Calculated properties

Compound, Symmetry, Case, Theory, Remark, Result, experimental value
PbFCl-type PrOCl, -, temperature: 600 K, r2SCAN meta-GGA, -, a-axis lattice thermal conductivity 3.7 W m-1 K-1; lattice thermal conductivity κl in the b direction 3.7 W m-1 K-1; lattice thermal conductivity along the c axis 1.1 W m-1 K-1, -
tetragonal SnZrMnO₆, "P4₂nm, No. 102", 119Sn nuclear gamma resonance (NGR) spectrum, r2SCAN meta-GGA, -, isomer shift at Sn nuclei (CaSnO₃ or SnO₂ standard) 0.10 mm/s; nuclear quadrupole splitting of Sn 0.41 mm/s; EFG tensor eigenvalue Vzz for Sn -4.46 ×10²¹ V/m²; ηQ(Sn) 0.86, -
Pd3Pt, P-6m2, -, r2SCAN meta-GGA, -, total magnetic moment per atom 0.42 μ_B/atom, -
half-Heusler CoHfSb, -, -, r2SCAN with HSE06 band edges, -, p-type pinning level above the valence band edge -0.25 eV; EC − EF at the n-type dopability limit -0.41 eV, -
"amorphous Co–Y–B (59 at.% Co, 25 at.% Y and 16 at.% B)", -, -, r2SCAN meta-GGA, a learned potential made the glass; this method failed its lab check, lattice thermal conductivity at 300 K 0.60 W m-1 K-1, -
orthorhombic Ni₄ZnO₅, "Immm, No. 71", temperature: 600 K, r2SCAN+U, -, κL 10 W m-1 K-1; κ_lat without phonon-isotope scattering 10 W m-1 K-1; lattice thermal conductivity at a grain size of 100 nm 5.9 W m-1 K-1; thermal diffusivity due to phonons 2.4 mm²/s; volumetric specific heat at constant volume 4.24 MJ/(m³ K); Cv-weighted anharmonic phonon linewidth as % of frequency 5.1, -
tetragonal ScBa₂N₄, "I4/mmm, No. 139", keeping the Ba₂ScO₄ lattice, r2SCAN meta-GGA, -, D(E) averaged from about 0.2 eV below to about 0.2 eV above EF 0.942 states/eV per atom, -
orthorhombic CrTaZr, "Imma, No. 74", -, r2SCAN meta-GGA, -, magnetic transition temperature (MFA) 1180 K; ΘCW -754 K, -
Co3Cu, P-6m2, +1.6% biaxial strain in the (0001) plane, WC, -, total magnetic moment per atom 1.16 μ_B/atom, -
triclinic V₇O₁₃, "P1, No. 1", -, r2SCAN+U, -, distance to the convex hull 4 meV/atom; mass density 4.65 g/cm3, -
monoclinic Ga₂Cu₂STe₃, "C2, No. 5", -, r2SCAN meta-GGA, -, average electron effective mass 0.10 m_0, -
Ti4Pd5Al, Pmmm, -, r2SCAN meta-GGA, -, density of electronic states at εF 0.67 per eV per atom, -
rhombohedral BaTl₂Te₂(0001), "R3̄m, No. 166", -, r2SCAN meta-GGA, -, surface ionization energy 4.01 eV, -
3C-GaP, -, -, vdW-DF3-opt2, -, isotropic shear modulus 51.3 GPa; E (polycrystalline average) 127 GPa; Poisson's ratio (polycrystalline average) 0.234; elastic stiffness c11 127 GPa; elastic stiffness c12 55.2 GPa; elastic stiffness c13 55.2 GPa, "shear modulus = 55.3 GPa (isotropic average of measured elastic constants), Young's modulus = 142 GPa, Poisson's ratio = 0.244 (isotropic average of measured elastic constants), C11 = 141.2 GPa (single crystal, 300 K), C12 = 62.03 GPa"
rutile ZnF2, P42/mnm, temperature: 300, "derived from AMSET without the carriers' screening of phonons (r2SCAN's bands fitted to HSE06's, with spin-orbit coupling), and from the phonons' Boltzmann equation (r2SCAN)", -, "ZT_max (p-type, T = 900 K, κph scaled from 300 K) 0.18", -
PbB2SnO6, R-3, "+3% uniaxial strain along [0001], other dimensions held", r2SCAN meta-GGA, -, "wavenumber of the lowest-lying optical phonon at the Brillouin zone centre (negative if imaginary) 75.65 cm-1; relative permittivity εr (electronic contribution, averaged over directions) 3.682; polarization-averaged long-wavelength refractive index 1.919; linear birefringence (e-ray index minus o-ray index) -0.072", -
orthorhombic FeTaP₂, "Pnma, No. 62", -, r2SCAN meta-GGA, -, EFG tensor eigenvalue Vzz for Ta 6.04 ×10²¹ V/m²; ηQ(Ta) 0.28; absolute value of eQV_zz/h at the tantalum nucleus 463 MHz; Ta NQR frequency ν_NQR (highest line) 98.4 MHz; EFG tensor eigenvalue Vzz for Fe -5.34 ×10²¹ V/m²; ηQ(Fe) 0.10, -
monoclinic RhIn₂Na₂O₆, "C2/m, No. 12", -, r2SCAN meta-GGA, -, total magnetic moment per atom 0.09 μ_B/atom, -
monoclinic NbNaCl₆, "P2₁/c, No. 14", -, r2SCAN+rVV10, -, "number of electrons in occupied 4d states per Nb atom 3.4; number of electrons in occupied 3p states per Cl atom 5.3; chlorine 3p band centre (filled states only, valence band top at zero) -1.55 eV", -
tetragonal ZrHfGe₂O₈, "I4̄m2, No. 119", -, r2SCAN meta-GGA, -, energy offset between the first and second valence bands 0.07 eV, -
tetragonal InAuRh₂, "P4/mmm, No. 123", -, r2SCAN meta-GGA, -, unscreened Drude ħω_p 4.58 eV; Q_LSP (−ε′/ε″) at 633 nm 0.22; solar absorptance of an opaque sample 39 %; fraction of daylight transmitted by a 10-nm-thick film 24 %; width of the hyperbolic frequency range 0.00 eV; mean interband ε″ (800–2500 nm) 35, -
tetragonal Ta₂AcRb₂O₇, "I4/mmm, No. 139", -, r2SCAN meta-GGA, -, E_f -2.99 eV per atom, -
monoclinic NpAgLi₂O₆, "C2/m, No. 12", -, r2SCAN meta-GGA, -, average electron effective mass 1.20 m_0, -
Ca2AgGe, P4/mmm, -, r2SCAN meta-GGA, -, ε2 at 0.5 eV excluding the intraband (Drude) term 33; ε2 at 0.75 eV excluding the intraband (Drude) term 22; ε2 at 1 eV excluding the intraband (Drude) term 39; ε2 at 1.25 eV excluding the intraband (Drude) term 37; ε2 at 1.5 eV excluding the intraband (Drude) term 21; ε2 at 2 eV excluding the intraband (Drude) term 11, -